Pd<sub>3</sub>S<sub>2</sub> (R32, rhombohedral) by MACE-MPA-0 (machine-learned potential) → lowest optical phonon at the zone centre (negative if imaginary) 75.25 cm⁻¹
CuNiHf<sub>4</sub> (P4/mmm, tetragonal) by GGA-PBEsol → lowest optical phonon at the zone centre (negative if imaginary) 54.17 cm⁻¹
Cu<sub>2</sub>Al<sub>2</sub>S<sub>2</sub>TeSe (Cm, monoclinic), in the unit cell of Sc<sub>2</sub>Cu<sub>2</sub>S<sub>2</sub>TeSe by MACE-MPA-0 (machine-learned potential) → lowest optical phonon at the zone centre (negative if imaginary) -52.49 cm⁻¹
Zn<sub>4</sub>O<sub>3</sub>S (I-42m, tetragonal), under 8 GPa by GGA-PBEsol → lowest optical phonon at the zone centre (negative if imaginary) 101.1 cm⁻¹
AuOCl (gold oxychloride) (P-1, triclinic) by rVV10 → lowest optical phonon at the zone centre (negative if imaginary) 88.99 cm⁻¹
Al<sub>2</sub>Ru<sub>5</sub>Nb<sub>2</sub>Ti (P4/mmm, tetragonal) by MACE-MPA-0 (machine-learned potential) → lowest optical phonon at the zone centre (negative if imaginary) 63.63 cm⁻¹
VZrI<sub>6</sub> (P-31m, trigonal), under 2 GPa by r²SCAN+D3(BJ) (remark: not the ground state) → lowest optical phonon at the zone centre (negative if imaginary) 58.25 cm⁻¹
Al<sub>3</sub>In<sub>2</sub>P<sub>3</sub>As<sub>2</sub> (R3m, rhombohedral) by GGA-PBEsol → lowest optical phonon at the zone centre (negative if imaginary) 37.65 cm⁻¹, mean lattice thermal conductivity at 300 K 18.72 W/(m K), lattice thermal conductivity across the c axis at 300 K 23.53 W/(m K), mean lattice thermal conductivity at 300 K with a single isotope of each element 18.75 W/(m K)
ZnAl4P4S (R3m), on the lattice of ZnGa4P4S by GGA-PBEsol → lowest optical phonon at the zone centre (negative if imaginary) 59.53 cm⁻¹
Pb<sub>2</sub>Au<sub>2</sub>LiNaTe<sub>4</sub> (P2, monoclinic), ε = -3% along [100], all other strain components zero by r²SCAN → lowest optical phonon at the zone centre (negative if imaginary) 23.92 cm⁻¹
Rb2Na2SeTe (P4mm) by PET-OMAD-S (machine-learned potential) → lowest optical phonon at the zone centre (negative if imaginary) 52.60 cm⁻¹, mean lattice thermal conductivity at 300 K 0.903 W/(m K), lattice thermal conductivity across the c axis at 300 K 0.992 W/(m K), lattice thermal conductivity along the c axis at 300 K 0.725 W/(m K), mean lattice thermal conductivity at 300 K with a single isotope of each element 0.906 W/(m K)
ZnPdSr<sub>2</sub> (R3m, rhombohedral) by PET-OMat-S (machine-learned potential) → lowest optical phonon at the zone centre (negative if imaginary) 67.34 cm⁻¹
XeF<sub>4</sub> (xenon tetrafluoride) (I4/m, tetragonal), under 4 GPa by r²SCAN+D3(BJ) → lowest optical phonon at the zone centre (negative if imaginary) 174.4 cm⁻¹
Au<sub>6</sub>Cs<sub>2</sub>Se<sub>3</sub>S (Cm, monoclinic), in the unit cell of Fr<sub>2</sub>Au<sub>6</sub>Se<sub>3</sub>S by r²SCAN → lowest optical phonon at the zone centre (negative if imaginary) 14.33 cm⁻¹
Hg<sub>3</sub>SSe<sub>2</sub> (P3m1, trigonal), under 8 GPa by Stillinger-Weber (force field) → lowest optical phonon at the zone centre (negative if imaginary) 22.61 cm⁻¹
Li<sub>4</sub>Rb<sub>2</sub>PSb (Pmm2, orthorhombic), in the unit cell of Cs<sub>2</sub>Li<sub>4</sub>PSb by r²SCAN → lowest optical phonon at the zone centre (negative if imaginary) 31.90 cm⁻¹
CsCl-type H<sub>4</sub>NF by r²SCAN → lowest optical phonon at the zone centre (negative if imaginary) 239.4 cm⁻¹
IrNi2MgB (P4/mmm) by PET-OMat-S (machine-learned potential) → lowest optical phonon at the zone centre (negative if imaginary) 95.46 cm⁻¹
HfSiC<sub>2</sub> (P-4m2, tetragonal) by vdW-DF2 → lowest optical phonon at the zone centre (negative if imaginary) 223.6 cm⁻¹
ZnSnN2 (R3m) by r²SCAN → lowest optical phonon at the zone centre (negative if imaginary) 95.23 cm⁻¹, mean lattice thermal conductivity at 300 K 48.40 W/(m K), lattice thermal conductivity across the c axis at 300 K 56.24 W/(m K), mean lattice thermal conductivity at 300 K with a single isotope of each element 57.15 W/(m K)
Al2GaB2P5 (Cm), +3% uniaxial strain along [010] by GGA-PBEsol → lowest optical phonon at the zone centre (negative if imaginary) 101.2 cm⁻¹
Sn<sub>2</sub>Si<sub>7</sub>C (R3m, rhombohedral) by r²SCAN → lowest optical phonon at the zone centre (negative if imaginary) 53.02 cm⁻¹
Cu2Ge (Fm-3m) by HSE → lowest optical phonon at the zone centre (negative if imaginary) 136.5 cm⁻¹
AlCuPt<sub>2</sub> (I4/mmm, tetragonal) by r²SCAN → lowest optical phonon at the zone centre (negative if imaginary) 95.82 cm⁻¹
InAgSc<sub>2</sub> (P4/mmm, tetragonal), under 1 GPa by HSE → lowest optical phonon at the zone centre (negative if imaginary) 94.60 cm⁻¹
PbGa<sub>2</sub>Te<sub>4</sub> (C2/m, monoclinic) by r²SCAN → lowest optical phonon at the zone centre (negative if imaginary) 27.68 cm⁻¹
ordered Mg<sub>0.5</sub>Hg<sub>0.5</sub>Se (R-3m, rhombohedral) by SG4 → lowest optical phonon at the zone centre (negative if imaginary) 57.24 cm⁻¹
MgZnO2 (P-4m2) by r²SCAN → lowest optical phonon at the zone centre (negative if imaginary) 188.0 cm⁻¹, mean lattice thermal conductivity at 300 K 44.02 W/(m K), lattice thermal conductivity across the c axis at 300 K 48.45 W/(m K), lattice thermal conductivity along the c axis at 300 K 35.17 W/(m K), mean lattice thermal conductivity at 300 K with a single isotope of each element 48.00 W/(m K)
K2NiF4-type strontium orthotitanate, [110], [001] shear strain component = +2.4% by r²SCAN → lowest optical phonon at the zone centre (negative if imaginary) 117.3 cm⁻¹, mean electronic relative permittivity 4.550, long-wavelength refractive index (mean over directions) 2.133 [lab value: unstrained Sr2TiO4 (I4/mmm): electronic permittivity 4.5 (powder, infrared reflectivity fit)]
InBi (indium bismuthide) (P4/nmm, tetragonal) by r²SCAN+D3(BJ) → lowest optical phonon at the zone centre (negative if imaginary) 42.35 cm⁻¹
IrSc<sub>5</sub> (C2/m, monoclinic) by r²SCAN → lowest optical phonon at the zone centre (negative if imaginary) 97.44 cm⁻¹
ZrSiTe (zirconium silicon telluride), nanosheet, uniaxial strain of +2% parallel to the shortest primitive vector by GGA-PBEsol → lowest optical phonon at the zone centre (negative if imaginary) 65.29 cm⁻¹